Calculated properties

r²SCAN+rVV10 run on amorphous germanium-antimony-tellurium-selenium (48 at.% Ge, 7 at.% Sb, 15 at.% Te and 30 at.% Se) (remark: a learned potential made the glass) finished: density ρ = 5.170 g/cm3, modulus of elasticity = 33.173 GPa, average coordination number Z = 3.057, avg. bond length = 2.573 Å, formation energy per atom = -0.028 eV/atom
DFT (r2SCAN) run on BaAg4Si2 [Cmmm] finished: average QTAIM charge of Ba = 1.25 e, average QTAIM charge of Ag = -0.18 e, average QTAIM charge of Si = -0.26 e
DFT (r2SCAN) run on trigonal VTaBaO6 [P3] finished: maximum polar-mode LO frequency ω_LO = 832 cm⁻¹
CAM-B3LYP run on hexagonal ordered Mg0.75Hg0.25O [P-6m2] finished: calculated band-gap energy = 4.1 eV
r²SCAN+SOC run on orthorhombic Ni4La2GeP3 [Cmm2], As atom occupying a P lattice site (site 3 of 3), sublattice concentration 1/9 (remark: doubtful: it includes the strain energy of another functional's geometry) finished: substitution energy = 0.3 eV
r²SCAN+U run on Cs4MnF6 [R-3c] finished: density ρ = 4.63 g/cm3, energy above the lowest-energy combination of other phases = 18 meV per atom
r²SCAN+rVV10 run on rhombohedral Pt2Rb2Ge [R-3m] finished: average volume per atom = 36 A^3/atom
r²SCAN+U run on Ra2CeReO6 [Fm-3m] finished: energy above the convex hull = 0.0 meV per atom, density ρ = 9.22 g/cm3
DFT (r2SCAN) run on rhombohedral Cr3AlZn2Se8 [R-3m], 600 K finished: median mean free path of heat carriers = 52 nm, median group speed of heat-conducting phonon modes = 2.6 km/s, median τ of heat-carrying phonons = 16 ps
DFT (r2SCAN) run on YCuOS [Pmmn] finished: average QTAIM charge of Y = 2.16 e, average QTAIM charge of Cu = 0.51 e, average QTAIM charge of O = -1.45 e, average QTAIM charge of S = -1.21 e
RPA+ on HSE06's orbitals run on Ga2O3, H migration by the interstitial mechanism, β-phase, charge +1 (remark: this method missed its lab check) finished: activation energy for migration along [0 1 0] = 0.37 eV
DFT (r2SCAN) run on layered perovskite RuSr2O4 [I4/mmm], neutral Ru vacancy, Ru-rich growth conditions finished: formation enthalpy = 2.2 eV
DFT (r2SCAN) run on rhombohedral ordered Zr0.5Ti0.5As [R3m], (11-20) face, 7.3 Å thin film finished: nearest-neighbor distance averaged over all atoms = 2.549 Å, slab thickness between the outermost nuclei = 6.113 Å, minimum atomic pair distance r_min = 2.478 Å
PBEsol ΔSCF, scaled to measurement run on monoclinic Al2Ca2SrN4 [Cc] finished: estimated energy of the first Ce³⁺ 4f–5d absorption band = 1.95 eV
r²SCAN+rVV10 run on trigonal Ag6Cs4S5 [P31m] finished: average volume per atom = 32 A^3/atom
r²SCAN+rVV10 with HSE06 band edges run on orthorhombic SnAg2BaSe4 [I222], F atom occupying a Se lattice site, Δμ at the growth limit of lowest defect ΔH_f finished: E_f(q = +1, E_F = E_VBM) = 1.95 eV, E_f(q = 0, E_F = E_VBM) = 1.98 eV, E_f(q = -1, E_F = E_VBM) = 2.01 eV
DFT (r2SCAN) run on tetragonal InAu4Sc3 [P4/mmm] finished: DOS at the Fermi level = 0.49 per eV per atom
DFT (r2SCAN) run on monoclinic BaAu2S4O16 [C2/m] finished: average QTAIM charge of Ba = 1.79 e, average QTAIM charge of Au = 1.32 e, average QTAIM charge of S = 4.04 e, average QTAIM charge of O = -1.29 e
r²SCAN+rVV10 run on orthorhombic ThSe2 [Pnma], 600 K finished: median mean free path of heat carriers = 6.9 nm, median group speed of heat-conducting phonon modes = 1.8 km/s, median τ of heat-carrying phonons = 3.9 ps
DFT (r2SCAN) run on Rh2TiGe [I4/mmm] finished: rhodium 4d density of states at the Fermi energy per eV per rhodium atom = 0.23, titanium 3d density of states at the Fermi energy per eV per titanium atom = 0.46, germanium 4s density of states at the Fermi energy per eV per germanium atom = 0.005, germanium 4p density of states at the Fermi energy per eV per germanium atom = 0.16
r²SCAN+rVV10 run on Rb4SbBr [C2/c], 121Sb Mössbauer spectrum finished: δ(Sb) relative to InSb = 0.63 mm/s, e²qQ for Sb = -2.53 mm/s, V_zz at the Sb nucleus = 5.78 ×10²¹ V/m², (V_xx − V_yy)/V_zz at the Sb site = 0.28
r²SCAN with HSE06 band edges run on rutile TiO2 [P42/mnm], Ti vacancy finished: trap level E_t − E_v (2+/+) = 0.20 eV, trap depth E_c − E_t (2+/+) = 3.18 eV, trap level E_t − E_v (+/4-) = 0.94 eV, trap depth E_c − E_t (+/4-) = 2.45 eV
DFT (r2SCAN) run on trigonal Rb3YAs2O8 [P-3m1] finished: V_zz at the Y nucleus = 2.32 ×10²¹ V/m², (V_xx − V_yy)/V_zz at the Y site = 0.00, V_zz at the As nucleus = -7.79 ×10²¹ V/m², (V_xx − V_yy)/V_zz at the As site = 0.00, absolute value of the nuclear quadrupole coupling constant of arsenic = 58.6 MHz, highest As NQR frequency = 29.3 MHz
DFT (r2SCAN) run on hexagonal RhCa3N3 [P63/m] finished: ħω_p = 1.20 eV, root-mean-square Fermi velocity = 1.24 ×10⁵ m/s, ρ·λ = 45.7 ×10⁻¹⁶ Ω m², minimum plasma energy ħω_p = 0.85 eV, highest plasma frequency ω_p in any direction = 1.70 eV, ρλ product along the best axis = 23.0 ×10⁻¹⁶ Ω m²
DFT (r2SCAN) run on trigonal Cu2YBaGe2 [P-3m1] finished: average volume per atom = 22 A^3/atom
DFT (r2SCAN) run on rhombohedral TiPd6CaSe2S6 [R-3], (11-20) face (remark: perhaps lowered by a distortion) finished: surface energy per unit area = 0.6 J m⁻²
hybrid DFT (HSE06) run on Ba3SiO [Imma] finished: calculated band-gap energy = 0.4 eV; vs experimental value: Ba3SiO (orthorhombic inverse perovskite, Pnma): band gap = 0.62 eV (ceramic, 300 K, diffuse reflectance)
r²SCAN+rVV10 with HSE06 band edges run on KI(100)/cubic C(100) heterojunction finished: valence band offset ΔE_v (positive if lower in the substrate) = 0.100 eV, conduction band offset ΔE_c (positive if lower in the substrate) = -0.494 eV
DFT (LDA) run on CdCl2-type CoCl2 [R-3m], 2D sheet, 2 monolayers finished: maximum spin magnetic moment on a single atom = 2.380 μB
r²SCAN+rVV10 run on orthorhombic SnO [Pmn21], 600 K finished: median mean free path of heat carriers = 52 nm, median group speed of heat-conducting phonon modes = 2.1 km/s, median τ of heat-carrying phonons = 21 ps
HSE06+SOC run on rhombohedral BaHfB2O6 [R-3c], conduction electrons finished: absolute Seebeck coefficient S(T = 900 K) at doping level N = 1e+18 cm⁻³ = -670 μV/K, absolute Seebeck coefficient S(T = 900 K) at doping level N = 1e+19 cm⁻³ = -472 μV/K, absolute Seebeck coefficient S(T = 900 K) at doping level N = 1e+20 cm⁻³ = -278 μV/K, absolute Seebeck coefficient S(T = 900 K) at doping level N = 1e+21 cm⁻³ = -114 μV/K
r²SCAN+U shifted to the HSE06 gap run on monoclinic MnAg3F6 [P21/c] finished: refractive index at 589 nm in a direction 7° from the a axis = 1.77, refractive index for 589 nm light polarised parallel to the b-axis = 1.86, refractive index at 589 nm for light polarized nearly perpendicular to the ab plane = 1.86